{"compound": "Hf2V2Ru", "space_group": "I4/mmm", "method": "r2SCAN", "density [g cm⁻³]": 10.9}
{"compound": "BaSnF6", "space_group": "R-3", "system": "lanthanum replacing barium (La(Ba))", "method": "r2SCAN with HSE06 band edges", "number of unpaired electrons (q = +1)": 0.00, "number of unpaired electrons (q = 0)": 1, "number of unpaired electrons (q = -1)": 0.00}
{"compound": "LiYI4", "space_group": "P2/m", "system": "sheet, 2 layers", "method": "LDA", "energy of cleavage [J/m²]": 0.12}
{"compound": "ordered Mg0.5Cd0.5S", "space_group": "Pna21", "method": "HSE06", "theoretical bandgap energy [eV]": 3.37}
{"compound": "BaPtSn2Ge", "space_group": "I4mm", "method": "r2SCAN", "Fermi-level density of states g(EF) in the presence of SOC [per eV per atom]": 0.28}
{"compound": "TiRu2IrAl2", "space_group": "Cmmm", "method": "optPBE-vdW", "lowest optical-branch frequency at the BZ center (negative for an imaginary mode) [cm^-1]": 111.9}
{"compound": "Mo2N in contact with InAlAs2(001)", "method": "r2SCAN", "specific interfacial energy [J/m²]": 0.62}
{"compound": "Ag2Ga4Al", "space_group": "R-3m", "method": "r2SCAN", "E_form [eV/atom]": 0.07}
{"compound": "Hf2MnIr2NiAl2", "space_group": "P-4m2", "method": "SevenNet-0 (machine-learned potential)", "average volume per atom [Å³/atom]": 15.0}
{"compound": "Ag3Cr(PO4)2", "space_group": "C2/m", "method": "r2SCAN+U", "energy above the convex hull [meV atom⁻¹]": 3, "density [g cm⁻³]": 5.66}
{"compound": "InN", "space_group": "F-43m", "system": "-4.5% (110) biaxial strain, out-of-plane dimension fixed", "method": "PBEsol", "energy difference ΔE with respect to the unstrained lattice [meV atom⁻¹]": 67.47, "mean in-plane stress (negative in compression) [GPa]": -16.89}
{"compound": "ordered Ga0.5Al0.5S", "space_group": "C2/c", "method": "r2SCAN+SOC", "SOC-induced valence-band spin splitting [meV]": 0.00, "linear-in-k valence-band spin-splitting parameter [eV Å]": 0.00, "conduction-electron spin splitting [meV]": 0.00, "conduction-band spin-splitting coefficient α [eV Å]": 0.00}
{"compound": "CeSiO4", "space_group": "I41/amd", "method": "r2SCAN", "compression modulus [GPa]": 167, "experiment": "bulk modulus 171 GPa (zircon, powder, 300 K, high-pressure synchrotron XRD)"}
{"compound": "LiBiHfS4", "space_group": "Imma", "method": "HSE06", "theoretical Eg (direct) [eV]": 1.85, "theoretical band gap with SOC [eV]": 1.80, "theoretical lowest direct bandgap including spin-orbit interaction [eV]": 1.81}
{"compound": "olivine-type Ca2SiSe4", "method": "r2SCAN+rVV10", "electron effective mass mn* (density of states) [m0]": 1.7, "conduction band effective density of states Nc at room temperature [cm⁻³]": 5.6e+19, "energy of the next conduction band above the lowest one [eV]": 0.00, "hole eff. mass [m0]": 1.5, "hole density-of-states effective mass [m0]": 2.9, "effective density of states at the valence band edge at room temperature [cm⁻³]": 1.2e+20}
{"compound": "CdSnP2 chalcopyrite", "system": "strained +2.25% in shear between [001] and [100]", "method": "HSE06", "lowest optical-branch frequency at the BZ center (negative for an imaginary mode) [cm^-1]": 62.37}
{"compound": "CrB-type HfAl", "space_group": "Cmcm", "method": "PBEsol", "resistivity ρ at 300 K [μΩ cm]": 28.0}
{"compound": "Y2FeC2", "space_group": "C2/m", "system": "neutral yttrium vacancy (V(Y)) (5-fold site), 30-atom simulation cell, with respect to the elemental phases", "method": "r2SCAN", "E_f [eV]": 4.51}
{"compound": "Zr4Ru3Cu", "space_group": "Pmmm", "method": "r2SCAN", "reflectivity (450 nm) [%]": 46, "reflectivity (550 nm) [%]": 50, "reflectivity (633 nm) [%]": 58, "reflectivity (650 nm) [%]": 59}
{"compound": "BxCr1−xAs (x = 0.933)", "space_group": "F-43m", "system": "configurationally random alloy", "method": "r2SCAN", "mean magnitude of ms(Cr) inside atomic spheres [μB]": 2.65}
{"compound": "Ba2GaGeP", "space_group": "P21/m", "method": "r2SCAN+rVV10", "unsigned quadrupole coupling constant (QCC) of Ge [MHz]": 18.3, "maximum germanium nuclear quadrupole resonance (NQR) frequency [MHz]": 2.84, "EFG tensor eigenvalue Vzz for P [×10²¹ V/m²]": -4.77, "phosphorus electric field gradient (EFG) asymmetry parameter": 0.86}
{"compound": "HfMoN2", "space_group": "P312", "method": "PBEsol", "E_form [eV/atom]": -1.07}
{"compound": "Bi6Ti3MoO18", "space_group": "P1", "method": "r2SCAN", "EFG tensor eigenvalue Vzz for Mo [×10²¹ V/m²]": 5.64, "molybdenum electric field gradient (EFG) asymmetry parameter": 0.63, "unsigned quadrupole coupling constant (QCC) of Mo [MHz]": 3.00, "maximum molybdenum nuclear quadrupole resonance (NQR) frequency [MHz]": 0.843}
{"compound": "hexagonal La2O3", "space_group": "P-3m1", "system": "Hf on La's site next to N on O's site", "method": "r2SCAN", "remark": "the host may rearrange around Hf_La–N_O(+6); Hf_La–N_O(+6) may not be converged; the host may rearrange around N_O(+5); N_O(+5) may not be converged", "Eb (positive means attraction) for Hf(La)^{+1} + N(O)^{+5} -> (Hf(La)–N(O))^{+6} [eV]": 0.47}
{"compound": "GaN", "system": "lithium–carbon defect pair (Li(Ga)–C(Ga))", "method": "r2SCAN", "remark": "the host may rearrange around C_Ga–Li_Ga(+2)", "Eb (positive means attraction) for C(Ga)^{+2} + Li(Ga)^{0} -> (C(Ga)–Li(Ga))^{+2} [eV]": 1.23}
{"compound": "Mg2Pd3Zn", "space_group": "P4/mmm", "method": "r2SCAN", "a [Å]": 2.996, "c-axis length [Å]": 10.08, "density [g cm⁻³]": 7.949, "average nearest-neighbour interatomic distance [Å]": 2.680}
{"compound": "K3Tl2NpS6", "space_group": "C2/m", "method": "r2SCAN+rVV10", "theoretical band gap with SOC [eV]": 0.00}
{"compound": "Li3CeSb2", "space_group": "P-3m1", "system": "strained +3.6% in shear between [11-20] and [1-100]", "method": "PBEsol", "highest spin magnetic moment among all atomic sites [μB]": 0.876, "energy difference ΔE with respect to the unstrained lattice [meV atom⁻¹]": 3.537, "shear stress τ [GPa]": 1.460}
{"compound": "K2CrCl4", "space_group": "I4/mmm", "method": "r2SCAN+U+rVV10", "average volume per atom [Å³/atom]": 26.7}
{"compound": "C16H16CuN2S4", "space_group": "P21/c", "method": "r2SCAN+rVV10", "EFG tensor eigenvalue Vzz for N [×10²¹ V/m²]": -7.74, "nitrogen electric field gradient (EFG) asymmetry parameter": 0.05, "unsigned quadrupole coupling constant (QCC) of N [MHz]": 3.83, "maximum nitrogen nuclear quadrupole resonance (NQR) frequency [MHz]": 2.91, "EFG tensor eigenvalue Vzz for Cu [×10²¹ V/m²]": 1.61, "copper electric field gradient (EFG) asymmetry parameter": 0.09}
{"compound": "9R-CsNiF3", "system": "evaluated at temperature T = 300 K", "method": "r2SCAN+U", "cubic anharmonic force as a percentage of the harmonic force at classical thermal displacements": 26, "four-phonon percentage of the total scattering rate of heat-carrying phonons": 9, "percentage of κ_lat carried by phonon coherences": 12}
{"compound": "Cmcm ScSi(010) on F-43m AlAs(110)", "method": "r2SCAN+rVV10", "remark": "this method failed a lab check: work of separation", "ideal work of separation [J/m²]": 1.44}